r2SCAN predicts that Au6HfPd2 (C2/m) has a real part of the dielectric function at 633 nm of -0.57 and an imaginary relative permittivity (2nk) at 633 nm of 19. PBEsol predicts that IrV8 (I4/mmm) has a ΔEf of -0.23 eV atom⁻¹. HSE12 predicts that a (100)-oriented Au5MgSr surface (I-4m2) (film 10.7 angstroms in thickness) has an electronic DOS in a window of about ±0.2 eV centered on the Fermi energy of 0.310 states/eV per atom. r²SCAN+U gives CrO6P2 (C2/c) a hole effective mass along the a axis of 1.5 m₀ and a m*h,b of 1.9 m₀. r2SCAN gives Al6Cu6In (Immm) a ΔEf of -0.12 eV atom⁻¹. LDA gives AlCdGaSe3Te (P1) (-1.5% isotropic strain within the (100) plane) an E_strained − E_unstrained of 2.900 meV atom⁻¹ and a mean in-plane stress (negative in compression) of -1.205 GPa. r²SCAN+rVV10 gives IO2Ta (Cmcm) (at T = 300 K) a v_median of heat carriers along the axis of smallest κ of 1.2 km/s and a median lifetime of heat-carrying phonons along the direction of lowest thermal conductivity of 110 ps. r2SCAN predicts that Ba3O12Re2SrYb2 (Cm) has an intraband plasma frequency of 1.06 eV, a square root of the mean-square Fermi velocity of 1.14 ×10⁵ m/s, a ρ0 × λ of 54.6 ×10⁻¹⁶ Ω m², a lowest plasma frequency ωp of 1.02 eV, an ωp,max of 1.09 eV and a ρ × λ (best axis) of 51.3 ×10⁻¹⁶ Ω m². r²SCAN with HSE06 band edges predicts that crystalline Ag3Re/a-HfO2, with 2 interfacial O atoms per nm² (remark: a learned potential made the glass; doubtful) has a p-SBH of 3.294 eV. MACE-MPA-0 (machine-learned potential) predicts that Ru6Si5Ti (Cmmm) (uniaxial strain ∥ [010]: -1%) has a mean atomic volume of 12.8 Å^3/atom. r²SCAN+U gives CrF4In (C2/c) a ΘCW of -17 K. r2SCAN predicts that Au4GaIn3 (P2/c) has a main component Vzz of the EFG tensor at Ga of 2.09 ×10²¹ V/m², a Ga-site field-gradient asymmetry parameter of 0.40, a Ga NQCC (absolute value) of 8.63 MHz and a frequency of the uppermost Ga NQR line of 4.43 MHz. r2SCAN gives La2YCu3O6 (C2/m) (remark: doubtful) a me* of 0.75 m₀. diffusion Monte Carlo on cohesion (with LDA's fixed nodes, against r²SCAN) gives CN2OSr2 (C2/c) a diffusion Monte Carlo correction to the cohesive energy of -0.08 eV atom⁻¹. r²SCAN+U predicts that Cs3F9PuRb2 (P-3m1) has a spin splitting between the valence band edges of 0.39 eV and an absolute difference between majority- and minority-spin CBM energies of 0.97 eV. r2SCAN gives CoIn5 (I4/mcm) a mass per unit volume of 7.92 g cm⁻³. r²SCAN+rVV10 gives La4N2S3 (C2/m) (at 300 K) an intragrain lattice thermal conductivity along a for a grain size of 100 nm of 2.6 W/m·K, a phonon thermal conductivity in the b direction inside one 100 nm grain of 6.0 W/m·K and a single-grain lattice thermal conductivity κl (c axis, 100 nm grain) of 3.4 W/m·K. r2SCAN gives Li3Pm2TmSe6 (C2/m) a conduction-band effective mass along b of 0.42 m₀, a me* along a of 0.42 m₀ and a conduction-band effective mass normal to the (001) plane of 0.53 m₀. r2SCAN gives a (010)-oriented marcasite FeTe2 surface (spin polarisation off) a surface energy per unit area of 0.95 J/m². HSE06 predicts that a (110)-oriented RuSc2Zn2 surface (I4/mmm) (film 6.8 angstroms in thickness) has a calculated electronic band gap of 0.00 eV. HSE06 predicts that MgFeO3 (Pnma) has a calculated Eg (one spin channel) of 2.57 eV. r²SCAN+rVV10 predicts that SbSiTe3 (R-3) (at T = 300 K) has a lattice thermal conductivity of 2.0 W/m·K, a κ_lat without phonon-isotope scattering of 2.0 W/m·K, a lattice contribution to the thermal conductivity with 100 nm grains of 1.4 W/m·K, a lattice component of thermal diffusivity of 1.7 mm²/s, a constant-volume heat capacity of 1.21 MJ/(m³ K) and a heat-capacity-weighted anharmonic phonon linewidth as a percentage of frequency of 1.6. Experimentally, SbSiTe3 (R-3) has a thermal conductivity of 1 W/(m K) (polycrystal, 310 K, less the electrons' part). r²SCAN with spin–orbit coupling gives holes in Bi2NiRuZr2 (I-42d) (remark: The undoped crystal's own electrons and holes change the coefficient by 10 μV/K or more up to 10¹⁸ per cm³ at 600 K and up to 10¹⁹ at 900 K, and the second set's often at heavier doping and lower temperature too. Those values, of which some even have their sign reversed, hang on the gap, and on giving electrons and holes the same relaxation time. HSE06 gives these bands a gap of 0.67 eV) a peak τ-scaled power factor σS²/τ at room temperature of 18 ×10¹⁰ W/(m K² s), a peak τ-scaled power factor σS²/τ at 600 K of 44 ×10¹⁰ W/(m K² s) and a peak τ-scaled power factor σS²/τ at 900 K of 62 ×10¹⁰ W/(m K² s). r²SCAN+rVV10 gives C32H22Cd2N6O14 (P-1) a modulus of elasticity in shear of 7.1 GPa, an elastic modulus (E) of 18.6 GPa, a Poisson coefficient of 0.31, a mass per unit volume of 1.94 g cm⁻³, an inverse volume compressibility of 13.3 GPa and a universal elastic anisotropy (AU) of 4.3. r2SCAN predicts that B2O5Sr2 (P2_1/c) (at T = 600 K) has a force from third-order IFCs as % of that from second-order IFCs at classical thermal displacements of 20, a percentage share of four-phonon interactions in the scattering of heat-conducting phonons of 25 and a tunnelling contribution as a percentage of thermal conductivity of 39. r²SCAN+D3 predicts that CuAu-I-type MnPt has a spin contribution to the Mn magnetic moment of 4.01 μ_B. In the lab, MnPt (P4/mmm) shows an ordered moment of 4.3 μB (powder, for Mn, 295 K, neutron diffraction). r²SCANh gives CdO6Ta2 (R3) a ΔEf of -2.71 eV atom⁻¹. DD-r²SCANH predicts that KO2Cl (C2/c) has a calculated direct gap Eg,dir of 7.634 eV. HSE06 predicts that AlInO3 (R3c) has a calculated electronic band gap of 4.12 eV. r2SCAN predicts that Al6IrSr (P4/mmm) has an unscreened intraband plasma energy of 5.10 eV, a minimum unscreened ħω_p over polarizations of 3.97 eV, a lowest plasmon energy ħω_pl of 14.89 eV, a plasmonic figure of merit −ε′/ε″ at 633 nm of 0.25, a fraction of incident sunlight absorbed by an opaque specimen of 38 % and a visible light transmittance of a 10 nm film of 33 %. r2SCAN gives ZrTa4Ru5 (P4/mmm) an unscreened intraband plasma energy of 4.45 eV, a minimum unscreened ħω_p over polarizations of 3.36 eV, a lowest plasmon energy ħω_pl of 15.65 eV, a fraction of incident sunlight absorbed by an opaque specimen of 42 %, a visible light transmittance of a 10 nm film of 18 % and a spectral width of the hyperbolic regime of 0.00 eV. r2SCAN predicts that SrNiCl6 (R-3m) (remark: doubtful) has a cell length a of 9.574 Å.